| Element | Electron affinity (kJ/mol) |
|---|---|
| bismuth | 91 |
| astatine | 233 |
| radon | unbound |
| thorium | 59 |
| uranium | 30 |